Sr3Mg7Ge4 [C2/m]
functional: r²SCAN
average atomic basin volume of strontium from Bader analysis: 20.6 Å3
average atomic basin volume of magnesium from Bader analysis: 12.5 Å3
average atomic basin volume of germanium from Bader analysis: 47.3 Å3

VMoN2 [P63/mmc]
functional: r²SCAN
minimum V–N interatomic distance: 2.12 angstrom
minimum Mo–N interatomic distance: 2.14 angstrom

Ni7Al [Fm-3m]
functional: r²SCAN
unscreened Drude plasma energy: 5.26 eV
plasmonic quality factor −ε1/ε2 at 633 nm: 0.57
solar absorptance αs (opaque): 29 %
light transmittance τv of a 10 nm layer: 25 %
mean ε2 over 800–2500 nm (interband only, no Drude term): 51

Ti8Si [I4/mmm]
functional: r²SCAN
calculated bandgap: 0.0 eV

SrSbAs [Cm]
functional: r²SCAN+rVV10
Sb 5s orbital occupancy per atom: 1.8
occupied Sb 5s band centre relative to EF: -9.35 eV
Sb 5p orbital occupancy per atom: 3.7
occupied Sb 5p band centre relative to EF: -2.83 eV
As 4s orbital occupancy per atom: 1.8
occupied As 4s band centre relative to EF: -10.88 eV

La2PdGe [P2_1/m]
functional: r²SCAN
L* (CIELAB colour): 75
CIELAB a* (+ red, − green): 0.00
CIELAB b*: 4
chroma C*: 4

Rb2KLuI6 [Fm-3m]
functional: r²SCAN+rVV10
energy above the convex hull: 74 meV per atom
energy of cohesion: 3.17 eV atom⁻¹
mass per unit volume: 4.01 g/cm3
spin-orbit-corrected formation energy per atom: -1.568 eV atom⁻¹

HfZrCSb [P63mc], 121Sb Mössbauer spectrum
functional: r²SCAN
Sb Mössbauer isomer shift with respect to InSb: 0.42 mm/s
Sb quadrupole interaction eQV_zz: 8.21 mm/s
Sb-site Vzz: -18.7 ×10²¹ V/m²
asymmetry parameter of the electric field gradient at Sb: 0.00

Sr2CaP4 [Fdd2], neutral vacancy on the Ca sublattice, Ca-rich regime
functional: r²SCAN+rVV10
E_f (unrelaxed): 4.93 eV

Sr2CdO3 [Immm]
functional: PBEsol
lowest optical-branch frequency at the BZ center (negative for an imaginary mode): -143.8 cm-1

Sc2Co [I4/mcm]
functional: LDA
average volume per atom: 17 A^3/atom
experimental value: volume = 19.04 Å³/atom (diffraction)

Mg2Zn2S3Se [P3m1], +2% uniaxial strain along [11-20]
functional: PBEsol
lowest optical-branch frequency at the BZ center (negative for an imaginary mode): 39.43 cm-1
⟨ε∞⟩: 5.328
long-wavelength refractive index n∞ averaged over polarisation directions: 2.308

m-hafnia
functional: PBEsol
total (electronic + ionic) dielectric constant: 18
experimental value: static permittivity = 18 (monoclinic, 298 K, approximate)

monoclinic Lu2O3 [C2/m]
functional: r²SCAN
calculated bandgap: 4.5 eV
experimental value: Lu2O3 (cubic, Ia-3): band gap = 5.8 eV

kotoite-type manganese orthoborate
functional: r²SCAN+U
ΔHf: -2.4 eV atom⁻¹

Li2AlF5 [Cmcm]
functional: r²SCAN
ΔHf: -3.5 eV atom⁻¹